At the hybrid DFT (HSE06) level, the (S_O–Gaᵢ) defect complex in monoclinic gallium oxide (remark: S_O–Ga_i(+5) may not be converged) shows a metastable (5+/4+) level relative to the valence band maximum of 1.56 eV and a metastable (5+/4+) level's depth below the conduction band minimum of 2.62 eV.
At the r2SCAN with HSE06 band edges level, the Caᵢ defect in monoclinic Ca₄Ta₂O₉ (P2₁/c) (remark: further charges may be stable) shows a ZPL position for hole capture by a center of charge +1 of 4.68 eV, a lattice relaxation energy for hole capture by the +1 charge state of 0.99 eV, a mean phonon energy ħω for hole capture at q = +1 of 77 meV, a lower bound to the Huang-Rhys S factor for hole capture at a centre in charge state +1 of 12.8, a classical barrier for nonradiative hole capture in charge state +1 of 3.46 eV and a PL peak position for radiative hole capture by the +1 charge state of 3.69 eV.
At the r2SCAN+rVV10 level, fluorite-type PtIn₂(110)/cubic SrSe(100) shows a shortest interatomic distance across the interface of 2.92 Å and an interface dipole barrier of 1.54 eV.
At the r2SCAN+rVV10 level, monoclinic Ta₂Se₃ (C2/m) shows a L* (CIELAB colour) of 67, an a* value of -3, a colour coordinate b* of 9 and a C* (CIELAB color) of 10.
At the DFT (PBEsol) level, tetragonal YNbO4 (I41/a) shows an atomic volume of 12 A^3/atom. As measured, YNbO4 (C2/c) has a volume of 12.22 Å³/atom (diffraction).
According to r2SCAN+rVV10, monoclinic Tl₂LaPrS₄ (P2/m) has an energy separation between the two highest valence bands of 0.49 eV.
According to DFT (r2SCAN), rhombohedral Pd₃PtAl₃Si (R3) has an elastic stiffness constant C11 of 266 GPa, an elastic stiffness constant C12 of 123 GPa, an elastic stiffness constant C13 of 136 GPa, an elastic stiffness constant C33 of 303 GPa, an elastic stiffness constant C44 of 74.1 GPa and an elastic stiffness constant C14 of 4.9 GPa.
According to DFT (r2SCAN), orthorhombic Ba₄Nb₄O₁₁ (Cmmm) has a calculated VBM–CBM gap of 0.0 eV.
According to DFT (r2SCAN), orthorhombic CN (Pnnm) (at T = 600 K) has a cutoff frequency for 50% of the phonon heat transport in 100 nm grains of 480 cm-1 and a cutoff frequency for 90% of the phonon heat transport in 100 nm grains of 891 cm-1.
According to hybrid DFT (HSE06), tetragonal LaPSe₄ (I4₁/acd) has a magnetic moment per atom of 0.0 Bohr magnetons per atom.
At the DFT (r2SCAN) level, LaRh2Si2 (I4/mmm) shows a plasma frequency ωp of 4.06 eV, an rms electron group velocity at EF of 4.70 ×10⁵ m/s, a product of electrical resistivity ρ and carrier mean free path λ of 15.8 ×10⁻¹⁶ Ω m², a smallest principal plasma frequency of 3.45 eV, a largest principal plasma frequency of 5.07 eV and a ρλ along the most favorable axis of 11.0 ×10⁻¹⁶ Ω m².
At the r2SCAN+rVV10 level, triclinic C₁₂H₉Cl₄NO (P-1) shows an electron m* at 10° relative to [101] of 30 m_0 and an electron m* at 4° relative to [1−1−1] of 42 m_0.